DFT results

Within AM05, SnPdTe3Se (P3m1) (remark: doubtful: it includes the strain energy of another functional's geometry) is found to have an enthalpy of formation of -0.20 eV/atom.

CsCl-type TiFe was studied in r2SCAN, where its enthalpy of formation equals -0.22 eV/atom. Experimentally, TiFe (Pm-3m) has a formation enthalpy of -45 kJ/mol, or -0.233 eV per atom (at 298 K, by solution calorimetry).

InGa3Te4I4 (P1) was studied in rVV10, where its enthalpy of formation equals -0.54 eV/atom.

Within r2SCAN, Sc2S3-type Lu2Se3 is found to have an enthalpy of formation of -2.10 eV/atom.

Within GAM, Mo2SSeTe2 (R3m) (remark: doubtful: it includes the strain energy of another functional's geometry) is found to have an enthalpy of formation of -0.13 eV/atom.

W3Ru3Ir2 (Pmmm) was studied in r2SCAN, where its enthalpy of formation equals -0.14 eV/atom.

Within r2SCAN, KSc8Ta8C12Br8 (P-3m1) is found to have an enthalpy of formation of -1.15 eV/atom.

Within PBEsol+D3, GaBP2 (R3m) (remark: doubtful: it includes the strain energy of another functional's geometry) is found to have an enthalpy of formation of -0.19 eV/atom.